Calculated properties

crystal	symmetry	case	functional	remark	result	lab value
monoclinic Bi₂Mg	C2/m	-	r2SCAN+rVV10	-	absorption cross section per unit volume of a small sphere in water from 400 to 700 nm 13 μm²/μm³; absorption cross section per unit volume of a small sphere in water from 700 to 1350 nm 4.3 μm²/μm³	-
cubic At₆NaRb₂Sc	Fm-3m	-	HSE06 hybrid DFT	-	calculated VBM–CBM gap 2.91 eV	-
tetragonal CoSb₂Ti₄	I4/mcm	-	r2SCAN meta-GGA	metallic, and in good metals electrons carry most of the heat	Pugh's ductility index (B/G) 1.48; vl 5.33 km/s; transverse speed of sound 3.18 km/s; Debye sound velocity vD 3.52 km/s; Debye temperature (ΘD) 396 K; κph,min 0.93 W/mK	-
triclinic C₁₆H₁₀ClNO₂	P-1	-	r2SCAN+rVV10	-	cell volume per atom 10.3 Å³ per atom	-
MgP2O6	C2/c	-	r2SCAN meta-GGA	-	r.m.s. amplitude of vibration of oxygen parallel to the a axis at 298 K 0.095 Å; b-axis RMS displacement of O at 298 K 0.099 Å; O c-axis RMS displacement at 298 K 0.096 Å	-
La4As3Se	I4/mmm	-	r2SCAN+rVV10	-	absorptive part of the interband relative permittivity at 3 eV 7.1; absorptive part of the interband relative permittivity at 5 eV 7.5	-
monoclinic Mo₃SSe₇W	Pm	-	evGW@r2SCAN	-	calculated largest energy gap near the Fermi level 1.398 eV; calculated gap between the highest occupied and lowest unoccupied levels 1.398 eV	-
orthorhombic CoMnP₂	Pmc2₁	-	r2SCAN meta-GGA	-	manganese 3d occupation number per atom 6.0; EF-referenced center of mass of the occupied Mn 3d partial DOS -2.74 eV; cobalt 3d occupation number per atom 8.0; EF-referenced center of mass of the occupied Co 3d partial DOS -2.61 eV; phosphorus 3p occupation number per atom 3.6; EF-referenced center of mass of the occupied P 3p partial DOS -5.22 eV	-
tetragonal AlAu₂Sc₂	P4/mbm	-	r2SCAN meta-GGA	-	absorptive part of the interband relative permittivity at 3 eV 9.8; absorptive part of the interband relative permittivity at 5 eV 6.9	-
rhombohedral Li₃Te₃Y	R-3	-	HSE06 hybrid DFT	-	calculated VBM–CBM gap 2.51 eV	-
hexagonal N	P6₃/mmc	uniaxial strain ε = +1.5% along [11-20]	DD-PBE0	-	calculated minimum direct energy gap 14.56 eV	N2 (Pa-3): optical gap 8.5 eV (film, 6 K, VUV absorption)
orthorhombic CdIn₆W₃Zn₂	Fmmm	-	r2SCAN meta-GGA	-	cell volume per atom 18.4 Å³ per atom	-
Cu2ZnSiSe2S2	C2	-	r2SCAN meta-GGA	-	largest electro-optic tensor element rij 1.33 pm/V; (n³r)_max 27.8 pm/V; maximum electro-optic figure of merit n³r/ε (ε along the field) 2.77 pm/V	-
orthorhombic Fe₂Rh₃Si	Cmmm	-	r2SCAN meta-GGA	-	cell volume per atom 13.1 Å³ per atom	-
orthorhombic Au₃Ba₂Sn	Pmm2	-	r2SCAN meta-GGA	-	avg. Bader charge (Ba) 1.34 e; avg. Bader charge (Au) -0.83 e; avg. Bader charge (Sn) -0.20 e	-
orthorhombic Co₅Fe₂Hf₂	Fmmm	-	r2SCAN meta-GGA	-	minimum Fe–Fe interatomic distance 2.31 Å; minimum Co–Co interatomic distance 2.32 Å; closest Fe–Co contact distance 2.42 Å; closest Hf–Co contact distance 2.69 Å	-